First-principles data

BaZnF4 (Cmc21) / GGA-PBEsol / E<sub>f</sub>: -3.11 eV/atom
AgBi (Pmma) / r2SCAN+rVV10 / E<sub>f</sub>: 0.10 eV/atom
C<sub>18</sub>H<sub>21</sub>O<sub>6</sub>P (P1) / r2SCAN+rVV10 / E<sub>f</sub>: -0.33 eV/atom
Co<sub>3</sub>GeTe<sub>4</sub> (I-42m) / r²SCAN / E<sub>f</sub>: 0.05 eV/atom
BaAg<sub>2</sub>As<sub>2</sub> (I4/mmm) / r2SCAN-L / E<sub>f</sub>: -0.54 eV/atom
Y<sub>6</sub>NiBr<sub>10</sub> (P-1) / r2SCAN+rVV10 / E<sub>f</sub>: -1.80 eV/atom
Tl<sub>2</sub>BeCl<sub>4</sub> (P2<sub>1</sub>/m) / r2SCAN+rVV10 / E<sub>f</sub>: -1.48 eV/atom
SrSn<sub>2</sub> (P-3m1) / GGA-PBEsol / E<sub>f</sub>: -0.56 eV/atom
Mg<sub>16</sub>CuAl<sub>12</sub> (Cm) / r²SCAN / E<sub>f</sub>: -0.02 eV/atom
Tl<sub>2</sub>CdSnSe<sub>4</sub> (I-42m) / r2SCAN+rVV10 / E<sub>f</sub>: -0.56 eV/atom
BaSbAs (Amm2) / vdW-DF / E<sub>f</sub>: -0.89 eV/atom
MoReS<sub>3</sub>Se (Cm) / optPBE-vdW (remark: doubtful: it includes the strain energy of another functional's geometry) / E<sub>f</sub>: -0.60 eV/atom
CaYSe<sub>2</sub> (P4/mmm) / PET-OMAD-S (machine-learned potential) / E<sub>f</sub>: -1.93 eV/atom
Ca<sub>3</sub>Mg<sub>2</sub>Al (P4/mmm) / BEEF-vdW / E<sub>f</sub>: -0.11 eV/atom
Nb<sub>5</sub>VSn<sub>2</sub> (P-4m2) / GGA-PBEsol / E<sub>f</sub>: -0.18 eV/atom
CsSnSe<sub>3</sub> (P-1) / r2SCAN+rVV10 / E<sub>f</sub>: -0.82 eV/atom
CdSb2F12 (P-1) / r2SCAN+rVV10 / E<sub>f</sub>: -2.52 eV/atom
CrPd<sub>12</sub>Cu<sub>3</sub> (P4/mmm) / r²SCAN / E<sub>f</sub>: -0.08 eV/atom
CsCl-type strontium telluride / r2SCAN+rVV10 / E<sub>f</sub>: -1.79 eV/atom
Cs<sub>4</sub>Ag<sub>3</sub>CaF<sub>12</sub> (Im-3m) / r²SCAN / E<sub>f</sub>: -2.47 eV/atom
Na<sub>2</sub>Er(CO<sub>3</sub>)(PO<sub>4</sub>) (P2<sub>1</sub>/m) / PBE0 / E<sub>f</sub>: -2.48 eV/atom
CdMgZnO3 (Cmc21) / PBEsol+D3 (remark: doubtful: it includes the strain energy of another functional's geometry) / E<sub>f</sub>: -1.73 eV/atom
Cu<sub>2</sub>SnSSe<sub>2</sub> (Cmc2<sub>1</sub>) / r²SCAN / E<sub>f</sub>: -0.35 eV/atom
V<sub>6</sub>MoMn (Cmmm) / RPA@r2SCAN / E<sub>f</sub>: -0.10 eV/atom
β-GaS (P63/mmc) / r²SCAN / E<sub>f</sub>: -0.78 eV/atom [experiment: formation enthalpy -210 kJ/mol, or -1.09 eV/atom (298 K, thermochemical tables)]
Ba2O(SO4) (C2/m) / r²SCAN / E<sub>f</sub>: -2.50 eV/atom
Al<sub>2</sub>GaAs<sub>3</sub> (R3) / MACE-MPA-0 (machine-learned potential) / E<sub>f</sub>: -0.44 eV/atom
CdZnSeTe (Cc) / r²SCAN / E<sub>f</sub>: -0.67 eV/atom
CsCo<sub>43</sub>Ni<sub>2</sub> (P-31m) / r²SCAN / E<sub>f</sub>: 0.06 eV/atom
Y2Ga6As3N5 (Amm2) / r²SCAN / E<sub>f</sub>: -0.61 eV/atom
LiCaRuGa3 (R3m) / HSE / E<sub>f</sub>: -0.40 eV/atom
TiNiRhPt (Pmmm) / r²SCAN / E<sub>f</sub>: -0.76 eV/atom